Within r2SCAN meta-GGA, CoGe₂In₃La₃ [P6̄2m] (remark: metallic, and in good metals electrons carry most of the heat) is found to have a Pugh's ductility index (B/G) of 1.54, a longitudinal speed of sound of 4.20 km s⁻¹, a transverse speed of sound of 2.48 km s⁻¹, a mean sound velocity vm of 2.74 km s⁻¹, a θ_Debye of 281 K and a minimum lattice thermal conductivity of 0.60 W/mK.
Within r2SCAN+rVV10, Ba2IrAgN [P4/mmm] (remark: metallic, and in good metals electrons carry most of the heat) is found to have a Pugh's ductility index (B/G) of 2.10, a longitudinal speed of sound of 3.80 km s⁻¹, a transverse speed of sound of 2.05 km s⁻¹, a mean sound velocity vm of 2.29 km s⁻¹, a θ_Debye of 233 K and a minimum lattice thermal conductivity of 0.52 W/mK.
Within r2SCAN meta-GGA, AlLaSn₂ [P4/mmm] (remark: metallic, and in good metals electrons carry most of the heat) is found to have a Pugh's ductility index (B/G) of 1.81, a longitudinal speed of sound of 4.03 km s⁻¹, a transverse speed of sound of 2.28 km s⁻¹, a mean sound velocity vm of 2.53 km s⁻¹, a θ_Debye of 255 K and a minimum lattice thermal conductivity of 0.55 W/mK.
Within r2SCAN+U, SmIG (Fe₅O₁₂Sm₃) is found to have a Pugh's ductility index (B/G) of 2.17, a longitudinal speed of sound of 6.53 km s⁻¹, a transverse speed of sound of 3.49 km s⁻¹, a mean sound velocity vm of 3.90 km s⁻¹, a θ_Debye of 502 K and a minimum lattice thermal conductivity of 1.4 W/mK.
Within r2SCAN meta-GGA, CuZn2F6 [P21/c] is found to have a Pugh's ductility index (B/G) of 2.89, a longitudinal speed of sound of 4.46 km s⁻¹, a transverse speed of sound of 2.17 km s⁻¹, a mean sound velocity vm of 2.44 km s⁻¹, a θ_Debye of 316 K and a minimum lattice thermal conductivity of 0.93 W/mK.
FeLa₃O₇ [Cmcm] was studied in r2SCAN+U, where its Pugh's ductility index (B/G) equals 2.17, its longitudinal speed of sound equals 5.44 km s⁻¹, its transverse speed of sound equals 2.91 km s⁻¹, its mean sound velocity vm equals 3.25 km s⁻¹, its θ_Debye equals 401 K and its minimum lattice thermal conductivity equals 1.1 W/mK.
Within r2SCAN meta-GGA, Cs3Mn2H9 [P63/mmc] is found to have a Pugh's ductility index (B/G) of 1.91, a longitudinal speed of sound of 2.62 km s⁻¹, a transverse speed of sound of 1.45 km s⁻¹, a mean sound velocity vm of 1.62 km s⁻¹, a θ_Debye of 178 K and a minimum lattice thermal conductivity of 0.42 W/mK.
As measured, FeS2 (Pa-3) has a longitudinal speed of sound of 8.4 km/s (pyrite), a transverse speed of sound of 5.006 km/s (295 K, Voigt-Reuss-Hill average of measured elastic constants) and a Debye temperature of 645 K (calorimetric, from T^3 region of heat capacity). pyrite iron disulphide was studied in r2SCAN meta-GGA, where its Pugh's ductility index (B/G) equals 1.07, its longitudinal speed of sound equals 8.31 km s⁻¹, its transverse speed of sound equals 5.35 km s⁻¹, its mean sound velocity vm equals 5.88 km s⁻¹, its θ_Debye equals 742 K and its minimum lattice thermal conductivity equals 1.9 W/mK.
AlPt₂SbTi₂ [I4̄2d] was studied in r2SCAN meta-GGA, where its Pugh's ductility index (B/G) equals 2.29, its longitudinal speed of sound equals 5.05 km s⁻¹, its transverse speed of sound equals 2.66 km s⁻¹, its mean sound velocity vm equals 2.97 km s⁻¹, its θ_Debye equals 332 K and its minimum lattice thermal conductivity equals 0.82 W/mK.
BiY₅ [Cmmm] was studied in r2SCAN meta-GGA (remark: metallic, and in good metals electrons carry most of the heat), where its Pugh's ductility index (B/G) equals 1.95, its longitudinal speed of sound equals 3.59 km s⁻¹, its transverse speed of sound equals 1.98 km s⁻¹, its mean sound velocity vm equals 2.21 km s⁻¹, its θ_Debye equals 209 K and its minimum lattice thermal conductivity equals 0.43 W/mK.
Within r2SCAN meta-GGA, MgRh2IrC [P4/mmm] (remark: metallic, and in good metals electrons carry most of the heat) is found to have a Pugh's ductility index (B/G) of 2.12, a longitudinal speed of sound of 5.89 km s⁻¹, a transverse speed of sound of 3.17 km s⁻¹, a mean sound velocity vm of 3.54 km s⁻¹, a θ_Debye of 445 K and a minimum lattice thermal conductivity of 1.2 W/mK.
Within r2SCAN meta-GGA, MnO₂S₂Sr₂Zn [P3m1] is found to have a Pugh's ductility index (B/G) of 2.16, a longitudinal speed of sound of 5.13 km s⁻¹, a transverse speed of sound of 2.74 km s⁻¹, a mean sound velocity vm of 3.06 km s⁻¹, a θ_Debye of 339 K and a minimum lattice thermal conductivity of 0.82 W/mK.
Sr2ZrNbO6 [Fm-3m] was studied in r2SCAN meta-GGA (remark: metallic, and in good metals electrons carry most of the heat), where its Pugh's ductility index (B/G) equals 2.01, its longitudinal speed of sound equals 7.31 km s⁻¹, its transverse speed of sound equals 4.00 km s⁻¹, its mean sound velocity vm equals 4.46 km s⁻¹, its θ_Debye equals 555 K and its minimum lattice thermal conductivity equals 1.5 W/mK.
TiAu6In [C2/m] was studied in r2SCAN meta-GGA (remark: metallic, and in good metals electrons carry most of the heat), where its Pugh's ductility index (B/G) equals 4.86, its longitudinal speed of sound equals 3.36 km s⁻¹, its transverse speed of sound equals 1.35 km s⁻¹, its mean sound velocity vm equals 1.53 km s⁻¹, its θ_Debye equals 175 K and its minimum lattice thermal conductivity equals 0.50 W/mK.
InMgY [P6₃/mmc] was studied in r2SCAN meta-GGA (remark: metallic, and in good metals electrons carry most of the heat), where its Pugh's ductility index (B/G) equals 1.30, its longitudinal speed of sound equals 4.81 km s⁻¹, its transverse speed of sound equals 2.96 km s⁻¹, its mean sound velocity vm equals 3.27 km s⁻¹, its θ_Debye equals 332 K and its minimum lattice thermal conductivity equals 0.70 W/mK.
Within r2SCAN meta-GGA, AuPd₃Sr₄ [Pmm2] (remark: metallic, and in good metals electrons carry most of the heat) is found to have a Pugh's ductility index (B/G) of 2.10, a longitudinal speed of sound of 3.30 km s⁻¹, a transverse speed of sound of 1.78 km s⁻¹, a mean sound velocity vm of 1.99 km s⁻¹, a θ_Debye of 195 K and a minimum lattice thermal conductivity of 0.42 W/mK.